Simulation summary

Formula & Space group & Case & experimental value & Theory & Result \\
\hline
Ca2EuN2 & No. 164 & - & - & r²SCAN & density 4.82 g/cm³; energy above competing phases 144 meV/atom; cohesive energy 4.02 eV/atom; states at Fermi level 0.17 per eV per atom \\
CaPd2Si2 & I4/mmm & - & a = 4.22, c = 9.77 Å & GGA-PBEsol & density 6.014 g/cm³; mean distance to the nearest neighbour 2.563 Å; lattice constant a 4.163 Å; lattice constant c 9.846 Å; mean distance from the Ca site to its 16 nearest neighbours 3.200 Å \\
LiNi2FeO4 & No. 139 & - & - & r2SCAN+U & density 5.65 g/cm³; energy above competing phases 7 meV/atom \\
Ti2Ta3Pt3 & No. 193 & - & - & r²SCAN & density 15.23 g/cm³; energy above competing phases 138 meV/atom; cohesive energy 6.88 eV/atom; states at Fermi level 0.97 per eV per atom \\
Rb7Mn2F11 & No. 139 & - & - & r²SCAN & density 3.94 g/cm³; energy above competing phases 11 meV/atom; cohesive energy 4.00 eV/atom \\
EuAl2C2 & No. 164 & - & - & GGA-PBE & density 5.60 g/cm³; energy above competing phases 46 meV/atom; cohesive energy 5.11 eV/atom; states at Fermi level 0.44 per eV per atom \\
LiTiAl2 & I4/mmm & - & - & r²SCAN & density 2.83 g/cm³; cohesive energy 3.50 eV/atom; states at Fermi level 0.51 per eV per atom \\
Cu2Fe3PdO8 & No. 166 & - & - & r²SCAN & density 5.86 g/cm³; energy above competing phases 99 meV/atom; cohesive energy 4.59 eV/atom; states at Fermi level 0.22 per eV per atom \\
NaTa2Se6 & C2/m & - & - & r²SCAN & density 5.91 g/cm³; cohesive energy 4.38 eV/atom; states at Fermi level 0.25 per eV per atom \\
Tl2HgBr4 & No. 123 & - & - & r2SCAN+rVV10 & density 7.21 g/cm³; energy above competing phases 22 meV/atom; cohesive energy 2.40 eV/atom \\
LaAuAl3 & No. 107 & - & - & r²SCAN & density 6.64 g/cm³; energy above competing phases -49 meV/atom; cohesive energy 4.35 eV/atom; states at Fermi level 0.24 per eV per atom \\
KTeSe & I-42d & - & - & r²SCAN & density 3.73 g/cm³; energy above competing phases 19 meV/atom; cohesive energy 2.67 eV/atom \\
Ti2AlN MAX phase & - & - & density = 4.31 g/cm³ (H phase, 298 K, from X-ray lattice parameters), a = 2.999, c = 13.65 Å & GGA-PBEsol & density 4.411 g/cm³; mean distance to the nearest neighbour 2.250 Å; lattice constant a 2.965 Å; lattice constant c 13.53 Å; mean distance from the Al site to its 12 nearest neighbours 2.888 Å \\
Li3V5O8 & R-3m & - & - & r²SCAN & density 4.70 g/cm³; cohesive energy 5.67 eV/atom; states at Fermi level 0.43 per eV per atom \\
LiCoGeO4 & No. 74 & spin-restricted & - & r2SCAN+U & density 5.16 g/cm³ \\
Cs3PtI & R3c & - & - & r2SCAN+rVV10 & density 4.68 g/cm³; energy above competing phases 105 meV/atom; cohesive energy 2.67 eV/atom \\
Tl5Se2Br & No. 140 & - & - & r2SCAN+rVV10 & density 8.71 g/cm³; energy above competing phases -13 meV/atom; cohesive energy 2.90 eV/atom \\
ThNTe & No. 129 & - & - & GGA-PBEsol & density 9.00 g/cm³; states at Fermi level 0.26 per eV per atom \\
niobium pentoxide & No. 5 & spin-restricted & Nb2O5 (phase not stated): density = 4.55 g/cm³, cohesive energy = 6.79 eV per atom & r²SCAN & density 4.28 g/cm³; cohesive energy 6.70 eV/atom \\
SmCo2P2 & I4/mmm & - & - & r²SCAN & density 7.69 g/cm³; energy above competing phases -16 meV/atom; states at Fermi level 0.32 per eV per atom \\
wurtzite-derived Zn3MoN4 & - & - & - & r2SCAN+D4 & density 6.04 g/cm³; energy above competing phases -124 meV/atom \\
Ba2PdTe & R-3m & - & - & r2SCAN+rVV10 & density 5.50 g/cm³; energy above competing phases 131 meV/atom; cohesive energy 4.06 eV/atom \\
NaYB8 & No. 65 & - & - & r²SCAN & density 3.24 g/cm³; cohesive energy 5.83 eV/atom; states at Fermi level 0.12 per eV per atom \\
tetragonal cesium strontium chloride & - & - & - & r2SCAN+rVV10 & density 3.14 g/cm³; energy above competing phases 21 meV/atom; cohesive energy 4.02 eV/atom \\
LiAlSiO4 & No. 33 & - & LiAlSiO4 (low eucryptite, trigonal): density = 2.67 g/cm³ (293 K) & r²SCAN & density 1.95 g/cm³; energy above competing phases 48 meV/atom; cohesive energy 6.02 eV/atom \\
iodosyl sulfate & No. 15 & - & - & r2SCAN+rVV10 & density 4.44 g/cm³; energy above competing phases -23 meV/atom; cohesive energy 3.28 eV/atom \\
KBa2NPo & No. 26 & - & - & r2SCAN+rVV10 & density 5.25 g/cm³; energy above competing phases 108 meV/atom; cohesive energy 3.48 eV/atom \\
Sc2Ru & I4/mcm & - & - & GGA-PBE & density 5.29 g/cm³; cohesive energy 5.43 eV/atom; states at Fermi level 0.66 per eV per atom \\
Cs2S & Fm-3m & no spin & Cs2S (Pnma): density = 4.15 g/cm³ (pycnometric), cohesive energy = 188.6 kcal/mol & r2SCAN+rVV10 & density 3.76 g/cm³; cohesive energy 2.81 eV/atom \\
yttrium scandate & No. 161 & - & YScO3 (perovskite, Pnma): density = 4.931 g/cm³ (from unit-cell volume) & r²SCAN & density 4.71 g/cm³; energy above competing phases 36 meV/atom; cohesive energy 7.17 eV/atom \\
LiBF4 & C2221 & - & LiBF4 (P3121): density = 1.967 g/cm³ & r²SCAN & density 2.01 g/cm³; energy above competing phases 11 meV/atom; cohesive energy 5.05 eV/atom \\
ScAuSi & No. 186 & - & - & r²SCAN & density 8.40 g/cm³; cohesive energy 4.84 eV/atom; states at Fermi level 0.15 per eV per atom \\